BeHCl [I-4m2, #119] / DFT (r2SCAN) / average volume per atom: 15.6 A^3/atom
B1 NbC, at a pressure of 2.5 GPa / DFT (PBE) / average volume per atom: 11.3 A^3/atom [lab value: NbC (Fm-3m) at ambient pressure: volume = 11.16 Å³/atom (diffraction)]
KLiBr2 [P4/mmm, #123] / DFT (r2SCAN) / average volume per atom: 29.9 A^3/atom
BaLu2O4 [Fd-3m] / DFT (r2SCAN) / average volume per atom: 16.7 A^3/atom
Cu3N [Pm-3m] / DFT (r2SCAN) / average volume per atom: 13.6 A^3/atom [lab value: volume = 13.87 Å³/atom (diffraction)]
K2NaIrF6 [Fm-3m, #225] / r2SCAN+rVV10 / average volume per atom: 14.4 A^3/atom
Li2SrSn [P63mc, #186] / hybrid DFT (HSE06) / average volume per atom: 27.4 A^3/atom
AlB2-type TiB2 [P6/mmm] / MACE-MPA-0 (machine-learned potential) / average volume per atom: 8.5 A^3/atom [lab value: volume = 8.55 Å³/atom (diffraction)]